Computed values

compound & space group & functional & remark & ΔEf [eV/atom] & lab value \\
\hline
Ag8Si & I4/mmm & OFR2 & doubtful: it includes the strain energy of another functional's geometry & 0.09 & - \\
CaPd5Au2 & I4/mmm & DFT (r2SCAN) & - & -0.37 & - \\
Cs3Ho2TmTe6 & C2/m & r2SCAN+rVV10 & - & -1.65 & - \\
Y8Ge5Se & I-4 & DFT (r2SCAN) & - & -1.10 & - \\
HfAl & Fm-3m & DFT (r2SCAN) & - & 0.23 & HfAl (Cmcm): formation enthalpy -0.4135 eV/atom (direct synthesis calorimetry) \\
YCu4P3 & P4/nmm & DFT (r2SCAN) & - & -0.51 & - \\
BaYLiTe3 & P21/m & hybrid DFT (HSE06) & - & -1.70 & - \\
CaY3Ni8 & R3m & DFT (r2SCAN) & - & -0.31 & - \\
YAs3S6 & R-3 & r2SCAN+rVV10 & - & -0.60 & - \\
PbYBiZrO6 & Pc & r2SCAN+rVV10 & - & -2.68 & - \\
Ba2Ag3Se2Te2 & I4/mmm & vdW-DF-cx & - & -0.78 & - \\
Ta4N5 & I4/m & DFT (PBEsol) & - & -1.26 & - \\